{"compound": "NaAg3F6", "space_group": "Amm2, #38", "method": "r2SCAN", "volume [Å³/atom]": 15.5}
{"compound": "SrAu9In2", "space_group": "R-3m, #166", "method": "r2SCAN", "volume [Å³/atom]": 20.8}
{"compound": "Ba2TbRuO6", "space_group": "Fm-3m, #225", "method": "r2SCAN", "volume [Å³/atom]": 14.7}
{"compound": "TlPaO3", "space_group": "Pm-3m, #221", "method": "r2SCAN", "volume [Å³/atom]": 16.8}
{"compound": "RbKCuBr4", "space_group": "P21/m, #11", "method": "r2SCAN+U+rVV10", "volume [Å³/atom]": 31.7}
{"compound": "NiTi", "space_group": "P-3", "system": "-1% biaxial strain in the (0001) plane", "method": "PBEsol", "volume [Å³/atom]": 13.0, "expt.": "unstrained NiTi (P-3): volume = 13.66 Å³/atom (diffraction)"}
{"compound": "ZnGa5Ge2N8", "space_group": "P-42m", "method": "r2SCAN", "volume [Å³/atom]": 11.6}
{"compound": "Nd2MgCu2", "space_group": "P4/mbm", "method": "r2SCAN", "volume [Å³/atom]": 23.3, "expt.": "volume = 23.26 Å³/atom (diffraction)"}